Simulation summary

Compound; Symmetry; Case; experiment; Theory; Remark; Result
K2LiNbO4; C2/m; -; -; DFT (r2SCAN); -; "ρ_calc 2.98 g/cm^3; energy relative to competing phases 7 meV atom⁻¹; cohesive energy (E_coh) 5.10 eV atom⁻¹"
VBO4; I-4; -; -; DFT (r2SCAN); -; "ρ_calc 2.49 g/cm^3; cohesive energy (E_coh) 6.19 eV atom⁻¹"
Hg2GeTe4; I-4; -; -; DFT (r2SCAN); -; ε∞ 13.25
F₂O₃Si₂; #122; -; -; DFT (r2SCAN); -; theoretical direct gap Eg^dir 7.18 eV
rutile FeF2; P42/mnm; -; -; r2SCAN+U; -; "maximum altermagnetic splitting ΔE_max 0.06 eV; mean altermagnetic band splitting 0.014 eV; E(lowest non-altermagnetic order) − E(lowest altermagnetic order) 5.0 meV per magnetic atom"
FeSi-type AlPd; -; -; -; r2SCAN, for the best-conducting or the mean polarisation; above a zero of ε1 at 0.62 eV that is too damped to count; lowest plasmon energy for the electric field along the most conductive direction or averaged over directions 18.91 eV
TiWIrCu; P4mm; -; -; DFT (PBEsol); without LO-TO splitting; ω_max(Γ) 276 1/cm
As₇Cu₃Ge₄; #5; -; -; DFT (r2SCAN); -; V/N 21.5 Å³/atom
AsBO₄; #218; -; -; DFT (r2SCAN); without LO-TO splitting; ω_max(Γ) 1105 1/cm
Ni₄S₇Te; #146; -; -; DFT (r2SCAN); -; "ρ_calc 4.94 g/cm^3; energy relative to competing phases 66 meV atom⁻¹; cohesive energy (E_coh) 3.81 eV atom⁻¹"
NaSnCl3; Pna21; -; -; DD-r2SCANH with spin-orbit coupling; -; offset of the lowest direct gap above the band gap computed with DD-r²SCANH 0.00 eV
delafossite CuInO₂; -; -; volume = 13.60 Å³/atom (diffraction); PBE+U; -; V/N 14.4 Å³/atom
BaSbO2Cl; Cmcm; -; -; r2SCAN+rVV10; -; enthalpy of formation -2.39 eV atom⁻¹
BaLaAgS₃ (barium lanthanum silver sulfide); #63; -; -; DFT (r2SCAN); -; V/N 26.4 Å³/atom
beta-GaS; -; -; -; a thermal average over PBEsol's bands (fitted to HSE06's); -; electron conductivity mass m*c from the HSE06 band structure 0.524 m₀
Cl₃H₃NP; #11; no spin; -; r2SCAN+D4; -; ρ_calc 1.95 g/cm^3